First-principles data

According to LAK, Bi₂O₂Se (I4/mmm) (-0.75% uniaxial deformation along [100]) has a harmonic mean of the directional hole effective masses of 0.557 m_0, an E_strained − E_unstrained of 0.464 meV/atom and a uniaxial stress (+ tensile, − compressive) of -0.938 GPa. When unstrained Bi2O2Se (I4/mmm) is measured, the hole mass is 0.3 m_e (single crystal, transverse, ARPES).
At the r²SCAN+D3(BJ) level, C₂H₆N₁₀S₂ (P1̄) shows a harmonic mean of the directional hole effective masses of 1.490 m_0.
At the rVV10 level, BiSbSe₂Te (P2₁/m) (remark: doubtful: the gap is so narrow that the bands may be inverted) shows a harmonic mean of the directional hole effective masses of 0.154 m_0.
At the HSE06+D3(BJ) level, In₂Ga₂S₃Te (Cm) shows a harmonic mean of the directional hole effective masses of 0.336 m_0, a modulus of rigidity (Hill average) of 21.03 GPa, a VRH-averaged elastic modulus E of 52.77 GPa, a maximum phonon frequency at Γ (simulation cell) of 344.4 1/cm and an isotropic Poisson ratio (VRH) of 0.254.
At the r²SCAN level, wurtzite GaAs (strained +1.8% in shear between [0001] and [11̄00]) shows a harmonic mean of the directional hole effective masses of 0.138 m_0, a median optical transition energy of 4.146 eV, an E_strained − E_unstrained of 0.864 meV/atom and a shearing stress (τ) of 0.681 GPa. In the lab, unstrained GaAs (zinc blende, F-43m) shows a hole mass of 0.5 m_e.
According to optB86b-vdW, Mg₄CdZnS₆ (P2/m) (2 GPa) has a harmonic mean of the directional hole effective masses of 0.754 m_0.
At the GGA-PBEsol level, InAl3As4 (Pm) (on the lattice of InAl3P4) shows a harmonic mean of the directional hole effective masses of 0.279 m_0.
According to r²SCAN, Rb₂AuCl (R3̄m) has a harmonic mean of the directional hole effective masses of 2.795 m_0.
At the r²SCAN level, CsBeAs (C2/m) (remark: doubtful) shows a harmonic mean of the directional hole effective masses of 0.395 m_0.
At the GGA-PBEsol level, Li₅NI₂ (Immm) (at the lattice parameters of Li₅NBr₂) (remark: doubtful) shows a harmonic mean of the directional hole effective masses of 2.311 m_0.
At the GFN1-xTB (tight binding) level, 8H-SiC (P6₃mc) (-0.8% (112̄0) biaxial strain) shows a harmonic mean of the directional hole effective masses of 0.919 m_0, an E_strained − E_unstrained of 2.061 meV/atom and a mean biaxial stress (tension positive) of -3.686 GPa. As measured, unstrained SiC (4H, P63mc) has a hole mass of 1 m_e (density-of-states).
According to GGA-PBEsol, K2NaSbO4 (I-4) (remark: doubtful) has a harmonic mean of the directional hole effective masses of 8.073 m_0.
At the HSE level, Ba₂LaTaO₆ (R3̄) (+0.75% uniaxial deformation along [11̄00]) (remark: doubtful) shows a harmonic mean of the directional hole effective masses of 1.611 m_0.
At the r²SCAN level, CaMgHf2O6 (Imm2) shows a harmonic mean of the directional hole effective masses of 1.068 m_0.
According to GGA-PBEsol, Ca₂HgO₃ (Immm) (remark: doubtful) has a harmonic mean of the directional hole effective masses of 1.023 m_0.
According to GGA-PBEsol, Li5InO4 (P2/m) (remark: doubtful) has a harmonic mean of the directional hole effective masses of 1.802 m_0.
According to DFT-LDA, Ba₂Si₃O₈ (P2₁) (remark: doubtful) has a harmonic mean of the directional hole effective masses of 4.643 m_0.
At the GGA-PBEsol level, AcFeO₆I (P312) (remark: doubtful) shows a harmonic mean of the directional hole effective masses of 2.703 m_0.
At the vdW-DF3-opt2 level, RbIn₂BiI₆ (R3) shows a harmonic mean of the directional hole effective masses of 0.798 m_0.
At the PBEsol+D3(BJ) level, C₃₄H₁₆ (P2₁/c) (-1.5% (001) biaxial strain) shows a harmonic mean of the directional hole effective masses of 2.871 m_0.
At the GGA-PBEsol level, HfGeO₄ (Cmmm) shows a harmonic mean of the directional hole effective masses of 1.649 m_0, a modulus of rigidity (Hill average) of 115.8 GPa, a VRH-averaged elastic modulus E of 297.1 GPa, an isotropic Poisson ratio (VRH) of 0.283 and a polycrystalline longitudinal sound velocity of 6.921 km s⁻¹.
According to r²SCAN, CdZn₅STe₃Se₂ (Cm) has a harmonic mean of the directional hole effective masses of 0.324 m_0, a maximum phonon frequency at Γ (simulation cell) of 298.8 1/cm and an excess enthalpy over a mechanical mixture of Cm CdZn₅SSe₅ and Cm CdZn₅STe₅ of 15.47 meV/atom.
According to PBEsol+U, MnGeF6 (P-1) (remark: doubtful) has a harmonic mean of the directional hole effective masses of 3.123 m_0.
According to r²SCAN, Cu₂Al₂SSe₃ (C2) has a harmonic mean of the directional hole effective masses of 0.546 m_0.